Computed values

A 2D form of NbHf₂Te₆ was studied in optB88-vdW, where its electronic DOS in a window of about ±0.4 eV centered on the Fermi energy equals 0.511 states/eV per atom. orthorhombic InYbCaSe₄ (Pnma) was studied in r²SCAN+rVV10, where its ytterbium 5d occupation number per atom equals 1.9, its ytterbium 4f occupation number per atom equals 13.3, its ytterbium 4f band centre (filled states only, valence band top at zero) equals -1.44 eV, its indium 5s occupation number per atom equals 1.0, its indium 5s band centre (filled states only, valence band top at zero) equals -5.64 eV and its indium 5p occupation number per atom equals 1.6. tetragonal InZnSr₄ (P4/mmm) was studied in PBEsol, where its volume equals 37.0 Å³/atom. wurtzite ZnTe (P6₃mc) ((101̄0) in-plane biaxial strain of -1.2%) was studied in rev-vdW-DF2, where its volume equals 29.1 Å³/atom. When unstrained ZnTe (P63mc) is measured, the volume is 27.59 Å³/atom (diffraction). Within r2SCAN, the (101̄) surface plane of monoclinic FeGe₂ (C2/m) (Ge termination above Ge and Fe) is found to have an on-site magnetic moment μ of the outermost Fe atoms of 1.72 Bohr magnetons. Within r2SCAN, monoclinic W₂Sn₃O₉ (P2₁/c) is found to have an electronic part of the relative permittivity at the r²SCAN level of 4.11. a-(HfO₂)₀.₈₈₃(Al₂O₃)₀.₀₈₄(La₂O₃)₀.₀₃₄ was studied in r2SCAN (remark: a learned potential made the glass), where its static dielectric constant ε0 equals 18.448. A hafnium substitutional on strontium (HfSr) (8-fold site) in beta-Sr₂SiO₄ (P2₁/c) (substituted fraction x = 1/8) was studied in PBEsol, where its ΔE_sub equals 4.56 eV. Within r2SCAN, monoclinic Sr₂BiCmO₆ (P2₁/c) is found to have a largest sphere-integrated spin magnetic moment of 6.28 Bohr magnetons and a ΔE (lowest non-altermagnetic order minus lowest altermagnetic order) of -0.6 meV per magnetic atom. Cu3Au-type Ir₃Zr was studied in PBEsol+SOC, where its superconducting gap parameter Δ equals 0.026 meV, its London penetration depth λL equals 41 nm, its ξ equals 2900 nm, its renormalized Sommerfeld coefficient γ0(1 + λep) equals 9.9 mJ/(K² mol of formula units), its Fermi-level density of states g(EF) summed over spin equals 0.76 per eV per atom and its ħΩ_p equals 5.7 eV. Within r2SCAN, triclinic KZn(HPO₄)(H₂PO₄)·H₂O (P1̄) is found to have an αe of 3.43, a conduction-band polaron binding energy of 193 meV, a polaronic electron mass of 1.1 m_e, a Fröhlich electron-phonon coupling parameter for holes of 15.8 and a mean energy of the longitudinal polar phonons of 53 meV. Within SevenNet-0 (machine-learned potential), rhombohedral TlRb₂NaI₆ (R3̄) is found to have a softest optical mode frequency at q = 0 (negative if unstable) of 19.62 1/cm. Within PBEsol, rhombohedral Ca₄N₂ClI (R3̄m) is found to have a ΔHf of -1.50 eV per atom. Cs3ICl2 (P-3m1) was studied in r²SCAN+rVV10, where its energy above the ground-state hull equals 48 meV/atom, its crystal binding energy relative to isolated atoms equals 3.18 eV per atom, its volumetric mass density equals 3.60 g/cm^3 and its energy of formation including the spin-orbit interaction equals -2.110 eV per atom. Within r²SCAN+SOC, negative charge carriers (e⁻) in hexagonal LiN₃·H₂O (P6₃/mcm) is found to have a Seebeck coefficient at 900 K and a carrier concentration of 1e+18 cm⁻³ of -699 uV/K, a Seebeck coefficient at 900 K and a carrier concentration of 1e+19 cm⁻³ of -501 uV/K, a Seebeck coefficient at 900 K and a carrier concentration of 1e+20 cm⁻³ of -304 uV/K and a Seebeck coefficient at 900 K and a carrier concentration of 1e+21 cm⁻³ of -116 uV/K. orthorhombic GeRuS (Pmn2₁) was studied in r2SCAN, where its energy above the ground-state hull equals 20 meV/atom, its crystal binding energy relative to isolated atoms equals 4.86 eV per atom and its volumetric mass density equals 7.15 g/cm^3. orthorhombic Ga₂BaO₃S (Imm2) was studied in r2SCAN, where its C11 equals 136 GPa, its C12 equals 37.1 GPa, its C13 equals 46.6 GPa, its C22 equals 103 GPa, its C23 equals 48.3 GPa and its C33 equals 137 GPa. The (140) surface of TaW2Co2NiB3 (Amm2) was studied in r2SCAN, where its specific surface energy equals 3.19 J m-2. tetragonal AgCuNi₂N (P4/mmm) was studied in r2SCAN, where its first-neighbor distance r(Ni–N) equals 1.88 Å, its first-neighbor distance r(Cu–N) equals 1.97 Å and its first-neighbor distance r(Cu–Ag) equals 2.66 Å. Within r²SCAN+rVV10, monoclinic H₃O₂ (C2/c) is found to have a root-mean-square displacement of H along one axis at 0 K of 0.137 Å and a root-mean-square displacement of O along one axis at 0 K of 0.082 Å. monoclinic Tl₂KRbBr₃Cl (Pm) was studied in HSE06, where its average distance between Cl and its 6 nearest neighbours equals 3.316 Å and its average distance between Br and its 6 nearest neighbours equals 3.384 Å. orthorhombic InAuY₂ (Amm2) was studied in r2SCAN, where its indium electric field gradient (Vzz) equals 10.1 ×10²¹ V/m², its EFG asymmetry parameter η at the In site equals 0.31, its abs(CQ) for In equals 188 MHz and its highest In NQR frequency equals 31.1 MHz. Within r2SCAN, FeB-type TiSi (strained +4.5% in shear between [001] and [010]) is found to have an electronic DOS in a window of about ±0.2 eV centered on the Fermi energy of 0.284 states/eV per atom, a strain-induced change in total energy of 9.335 meV/atom and a shear stress component of 4.468 GPa. Within r2SCAN, PtAu15 (P-6m2) is found to have an average net Bader charge per Pt atom of -0.13 e and an average net Bader charge per Au atom of 0.01 e. Within r2SCAN, tin dissolved at low concentration in L10 PtCo (P4/mmm) (remark: it replaces Co) is found to have an enthalpy of dissolution per solute atom at saturation of 0.59 eV and a solute misfit volume of 9.8 Å³ per solute atom. monoclinic Sr₂As₂O₂S₃ (C2/m) was studied in PBEsol, where its computed band gap equals 1.15 eV. Al on Si's site next to a vacancy of Si in 4H-SiC (P63mc) was studied in HSE06 (remark: Al_Si–v_Si(-4) may not be converged; Al_Si–v_Si can rearrange into a lower defect), where its (3−/4−) defect level above the top of the valence band equals 3.03 eV and its (3−/4−) defect level below the bottom of the conduction band equals 0.11 eV. tetragonal TlFe₆Ge (P4/mmm) was studied in MACE-MPA-0 (machine-learned potential), where its volume equals 13.3 Å³/atom. Holes in Sm2SCl4 (C2/c) was studied in r²SCAN+SOC, where its Seebeck coefficient at 600 K and a carrier concentration of 1e+18 cm⁻³ equals 767 uV/K, its Seebeck coefficient at 600 K and a carrier concentration of 1e+19 cm⁻³ equals 568 uV/K, its Seebeck coefficient at 600 K and a carrier concentration of 1e+20 cm⁻³ equals 370 uV/K and its Seebeck coefficient at 600 K and a carrier concentration of 1e+21 cm⁻³ equals 175 uV/K. Ta6MnFe (I4/mmm) was studied in r2SCAN, where its manganese electric field gradient (Vzz) equals -3.80 ×10²¹ V/m², its EFG asymmetry parameter η at the Mn site equals 0.00, its abs(CQ) for Mn equals 30.3 MHz, its highest Mn NQR frequency equals 9.09 MHz, its iron electric field gradient (Vzz) equals -3.21 ×10²¹ V/m² and its EFG asymmetry parameter η at the Fe site equals 0.00. Within r²SCAN+rVV10, against HSE06's band edges, Li on Zn's site in CdZn2O3 (Cmc21) is found to have an energy of the defect's acceptor level (E_VBM = 0) of 0.18 eV and an ionisation energy of the defect's deepest level with respect to the closer band edge of 0.18 eV. tetragonal InAu₅Ge (P4/mmm) was studied in HSE06, where its computed band gap equals 0.00 eV.